Simulation summary

Formula, Symmetry, Method, Result, measured
alpha-manganese tetrafluoride, -, HSE, calculated least direct gap 4.26 eV, -
FrRbAt2O6, "Pm, no. 6", HSE, calculated least direct gap 2.99 eV; calculated band gap with spin-orbit coupling 2.07 eV; calculated least direct gap with spin-orbit coupling 2.07 eV, -
Y2MnCrO6, "P21/c, no. 14", HSE, calculated least direct gap 2.76 eV, -
spinel mercury chromium sulfide, -, HSE, calculated least direct gap 1.17 eV; calculated band gap with spin-orbit coupling 0.98 eV, "optical gap = 1.4 eV (optical absorption edge), optical gap = 1.4 eV (spinel, 298 K)"